First-principles data

compound & symmetry & system & method & surface EA [eV] & experiment \\
\hline
pavonite (Bi$_3$AgS$_5$) & - & (010)-oriented surface, terminated by Bi3AgS5 over Bi3AgS5, from the bulk band edges & r²SCAN & 4.18 & - \\
dilithium naphthalenedicarboxylate (C$_{12}$H$_6$Li$_2$O$_4$) & P2$_1$/c, #14 & (102)-oriented surface, terminated by 2 H over O, from the bulk band edges & r²SCAN+rVV10 & 3.27 & - \\
InZnMoF$_6$(11$\bar{2}$0) surface & P312, #149 & 11.0 Å thick film & r²SCAN+rVV10 & 3.37 & - \\
Hg$_2$P$_3$Cl(11$\bar{1}$) surface & C2/c, #15 & terminated by Hg over Cl, from the bulk band edges & r²SCAN & 4.43 & - \\
ZnHg$_2$MgS$_4$(11$\bar{2}$0) surface & R3m, #160 & 10.1 Å thick film & r²SCAN & 4.30 & - \\
sodium strontium orthoborate (NaSrBO$_3$) & P2$_1$/c, #14 & (001)-oriented surface, terminated by Na over O, from the bulk band edges & r²SCAN & -0.27 & - \\
monoclinic indium monoselenide(001) surface & - & terminated by Se over In, from the bulk band edges & r²SCAN+rVV10 & 4.24 & InSe (layered, R3m): surface electron affinity = 4.45 eV (few layers) \\
RbGeF2Cl & P21/m & (010) surface, 9.0 Å film & HSE & 1.79 & - \\
K$_2$Mn(SO$_4$)$_2$·2H$_2$O(010) surface & P$\bar{1}$, #2 & terminated by H over O, from the bulk band edges & r²SCAN+U & 1.15 & - \\
SnZrS$_4$(100) surface & P2$_1$, #4 & 6.2 Å thick film & HSE12 & 4.77 & - \\
Sr$_3$SSe$_2$(11$\bar{2}$0) surface & P$\bar{3}$m1, #164 & 10.8 Å thick film & DFT-LDA & 2.10 & - \\